Calculated properties

r2SCAN+rVV10 run on Ra3SnSeS3 [R3m] finished: effective mass of electrons = 0.64 mₑ
HSE06 defect energies in mass action run on MoTe2 with 10^20.32 niobium dopant atoms per cubic centimetre, synthesized at 800 °C with the anion share set to 0.5 finished: decimal logarithm of the hole number density per cubic centimetre = 19.90, log10 of the solid solubility limit in atoms/cm³ = 21.03, dopant chemical potential relative to saturation = -0.358 eV
DFT-PBE run on ordered Hf0.5Ti0.5N [No. 187] finished: DOS within ~0.2 eV of EF = 0.265 states/eV per atom, average band velocity magnitude at EF = 5.050 10⁵ m/s
DFT (r2SCAN) run on Si3NbN4 [Pm-3m] finished: formation energy = 0.24 eV atom⁻¹
DFT (r2SCAN) run on Pd2PtSn [No. 123] finished: formation energy = -0.48 eV atom⁻¹
DFT (LDA) run on Ti2Mo5S13 [No. 146] finished: calculated minimum direct band gap = 0.65 eV
DFT-PBE run on cubic CsSnBr3 [No. 221] finished: density = 3.98 g/cc, energy above the convex hull of competing phases = -17 meV/atom, cohesive energy Ec = 2.85 eV atom⁻¹
DFT (r2SCAN) run on C15 ZrZn2 [No. 227] finished: volume per atom = 16.5 Å3/atom [measured: volume 16.86 Å³/atom (diffraction)]
GW (G0W0 from r2SCAN) run on HgZn2F6 [No. 162], start: r²SCAN finished: calculated band gap Eg = 5.43 eV
SevenNet-l3i5 (machine-learned potential) run on AuCd [No. 194], on the lattice of AuSn (remark: without LO-TO splitting) finished: highest optical phonon frequency at Γ = 111 1/cm
DFT (r2SCAN) run on TbPdGe2 [Immm] finished: density = 8.82 g/cc, energy above the convex hull of competing phases = -2 meV/atom, total DOS at the Fermi energy = 0.33 per eV per atom
DFT-PBE run on Ti4ON3 [No. 221] finished: shear modulus = 163 GPa, E = 405 GPa
DFT-PBE run on fcc Ca finished: volume per atom = 42.2 Å3/atom [measured: volume 43.63 Å³/atom (299 K, diffraction)]
RPBE run on rock-salt ScN finished: formation energy = -1.74 eV atom⁻¹ [measured: formation enthalpy -285 kJ/mol (298 K)]
r2SCAN+rVV10 run on Rb2CuSbCl6 [No. 225] finished: hole effective mass in the heaviest direction = 0.43 mₑ, separation ΔE between the top valence band and the next lower band at the hole band edge = 0.67 eV, closest approach in energy of the next band to the lowest conduction band in the vicinity of the CBM = 1.96 eV, minimum splitting between the top two valence bands near the VBM = 0.57 eV, max(me*, mh*) over all directions = 0.43 mₑ, greater of the density-of-states masses mde and mdh = 1.14 mₑ
DFT-PBEsol run on Lu3PbC [No. 221], on the lattice of Sc3PbC finished: frequency of the lowest Γ-point optical mode (negative values denote imaginary frequencies) = 111.5 1/cm
DFT-PBEsol run on CoAsO4 [No. 109] finished: volume per atom = 8.9 Å3/atom
SCAN run on ordered LuAl0.5Ga0.5B4 [No. 38] (remark: doubtful) finished: DOS within ~0.4 eV of EF = 0.113 states/eV per atom
DFT-PBEsol run on ScZrBeAl3 [No. 166] finished: density = 3.82 g/cc, total DOS at the Fermi energy = 0.76 per eV per atom
DFT-PBE run on δ3-MoN finished: K0 = 334 GPa [measured: bulk modulus 335 GPa (hexagonal delta, powder, synchrotron XRD in diamond-anvil cell)]
DFT (r2SCAN) run on Rh2ZnTe [No. 225] finished: formation energy = -0.13 eV atom⁻¹
EAM (force field) run on ordered W0.75Mo0.25 [No. 10], +0.75% uniaxial strain along [100] finished: elastic strain energy = 1.029 meV/atom, σ_uniaxial (tensile > 0) = 2.742 GPa
SCAN run on 2H delafossite CuGaO2 finished: calculated band gap Eg = 1.02 eV [measured: CuGaO2 (Pna21): optical gap 1.47 eV (at an unstated temperature, by diffuse reflectance, on a powder)]
DFT (r2SCAN) run on Sr2GdAlO5 [No. 46] finished: volume per atom = 13.7 Å3/atom
r2SCAN+rVV10 run on MgCN2 [No. 166], no spin finished: shear modulus = 26.3 GPa, E = 73.1 GPa
hybrid DFT (HSE06) run on alpha-ZrNI [Pmmn] finished: calculated minimum direct band gap = 2.16 eV
DFT (r2SCAN) run on Cs2MgSnO4 [No. 82] finished: density = 4.90 g/cc, energy above the convex hull of competing phases = 56 meV/atom
r2SCAN+U run on LiNiOF [No. 129] finished: highest magnetic moment on any atom = 1.66 Bohr magnetons, μ_0M_s = 0.00 T, energy advantage of parallel spin alignment over the best alternative arrangement = -98 meV per magnetic atom
DFT (r2SCAN) run on Lu3Y2Pt2Sn [I-42m] finished: highest magnetic moment on any atom = 0.04 Bohr magnetons, μ_0M_s = 0.02 T, magnitude of the spin polarization at the Fermi level = 15 %
DFT (r2SCAN) run on BaZnF4 [No. 36] finished: largest squared coupling factor of the longitudinal thickness mode = 5.9 %, largest d33 over all crystal orientations = 12.5 pC/N, maximum longitudinal piezoelectric stress coefficient = 0.68 C/m², max. clamped-film piezoelectric constant e31,f = 0.74 C/m², piezoelectric voltage coefficient g33 along the direction of its maximum = 131.7 mV m/N, (e31,f²/ε)_max = 4.3 GPa
isotropic Eliashberg theory in PBEsol run on LaCuSiH [P3m1] finished: isotropic Eliashberg Tc = 1.0 K
DFT (r2SCAN) run on LuSc2ReC4 [No. 71] finished: density = 8.59 g/cc, cohesive energy Ec = 6.76 eV atom⁻¹, total DOS at the Fermi energy = 0.17 per eV per atom